Simulation summary

- monoclinic zirconium oxide, zirconium-site magnesium: DFT-HSE06 (remark: the host may rearrange around Mg_Zr(+1)) transition level above valence band (+1/0) 0.66 eV, transition level below conduction band (+1/0) 4.55 eV
- CdPbSeTe (space group P4/nmm, #129), at 4 GPa: DFT-r2SCAN (remark: doubtful: two programs disagree under PBEsol) extinction coefficient at 589 nm 2.237
- La2PtCu (space group Amm2): DFT-r2SCAN field gradient Vzz (Cu) 3.40 ×10²¹ V/m², field gradient's asymmetry (Cu) 0.73, quadrupole coupling size (Cu) 18.1 MHz, highest NQR line (Cu) 9.82 MHz
- amorphous 14.3Nb₂O₅–26.3ZrO₂–59.4TeO₂ (mol%): DFT-r2SCAN (remark: a learned potential made the glass) static dielectric constant 22.512
- Fm-3m SrO(100) on P-4m2 AlInP2(001) [zincblende (100)]: r2SCAN+rVV10 work of separation 0.862 J/m², shortest distance across 2.18 Å, interface dipole -2.41 eV
- Ag2InGa (space group R-3m): DFT-r2SCAN energy of formation 0.05 eV/atom
- TiNb₃Mo (space group Cm, #8): DFT-r2SCAN elastic constant (C11) 232 GPa, elastic constant (C12) 154 GPa, elastic constant (C13) 138 GPa, elastic constant (C22) 236 GPa, elastic constant (C23) 147 GPa, elastic constant (C33) 239 GPa
- La₄NiPt₃Bi₄ (space group P-43m, #215): DFT-r2SCAN volume 27.2 Å³/atom
- Mg2Pt2ZnSi (space group Ibam): DFT-r2SCAN electrons per atom (filled shells, Pt 5d) 9.3, band centre from the Fermi level (filled shells, Pt 5d) -3.97 eV, electrons per atom (filled shells, Zn 3d) 10, band centre from the Fermi level (filled shells, Zn 3d) -7.67 eV, electrons per atom (filled shells, Si 3p) 3.0, band centre from the Fermi level (filled shells, Si 3p) -5.12 eV
- CeIr (space group P6₃/mmc, #194): DFT-HSE06 lowest optical phonon at the zone centre (negative if imaginary) 98.97 cm⁻¹
- CsAuSeS₂ (space group C2/c, #15): DFT-HSE06 calculated least direct gap 2.72 eV, calculated band gap with spin-orbit coupling 2.44 eV, calculated least direct gap with spin-orbit coupling 2.71 eV
- (10-11)-oriented Sc₈Ti₉SnB₃₆ surface (space group R-3m, #166): DFT-r2SCAN surface energy 3.00 J/m2
- Bi₂OS₂ (space group P4/nmm, #129): HSE06+D3 (remark: doubtful: differences from other cells or methods may come from unequal k-meshes, smearings or other settings) calculated widest gap near the Fermi level 1.292 eV, calculated gap between filled and empty levels 1.292 eV; vs experimental value: optical gap 0.99 eV (from a Tauc plot that assumes a direct transition, at an unstated temperature, by diffuse reflectance, on a powder)
- fluorite-type PtSn₂ (space group Fm-3m, #225), +2% biaxial strain in the (111) plane: DFT-r2SCAN lattice constant a 6.525 Å, density 10.35 g/cm³, mean distance to the nearest neighbour 2.773 Å, shortest distance from Pt to its first shell of neighbours 2.773 Å, longest distance from Pt to its first shell of neighbours 2.843 Å, strain normal to the (111) plane -2.156 %; vs experimental value: unstrained PtSn2 (fluorite type, Fm-3m): a = 6.425 Å
- C₅H₅ClISb (space group P2₁/m, #11): DFT (LDA) mean electron mass 1.01 m_e
- AgZnInSe₃ (space group Cm, #8): DFT-r2SCAN volume 26.1 Å³/atom
- aluminum arsenide (110) with an indium overlayer: DFT-r2SCAN interface energy 0.384 J/m²
- FrRbCu2Te2 (space group Cm), (010) surface, 6.5 Å film: DFT-HSE06 calculated band gap 2.19 eV
- C₃H₆N₁₀O₃ (space group P1, #1), at 2 GPa: DFT (LDA) calculated band gap 1.11 eV
- Au2SiO3 (space group Cc): DFT-HSE06 median energy of the optical transitions 7.618 eV
- LiCoAs (space group P4/nmm, #129): DFT-r2SCAN field gradient Vzz (Li) -0.06 ×10²¹ V/m², field gradient's asymmetry (Li) 0.07, quadrupole coupling size (Li) 0.062 MHz, highest NQR line (Li) 0.031 MHz, field gradient Vzz (Co) 0.99 ×10²¹ V/m², field gradient's asymmetry (Co) 0.64
- Ca₂Pt₃InAl₄ (space group P-4m2, #115): DFT-r2SCAN states at the Fermi level 0.45 per eV per atom
- Sr5V3O12Cl (space group P63/m): DFT-r2SCAN quadrupole coupling size (Cl) 4.90 MHz, highest NQR line (Cl) 2.45 MHz
- Cs₃IrO₄ (space group I4/mmm, #139), oxygen-site sulfur, 1 in 16: DFT-HSE06 calculated widest gap near the Fermi level 1.625 eV, calculated gap between filled and empty levels 1.625 eV, net spin moment of the cell 8 μB, largest spin moment on one atom 0.811 μB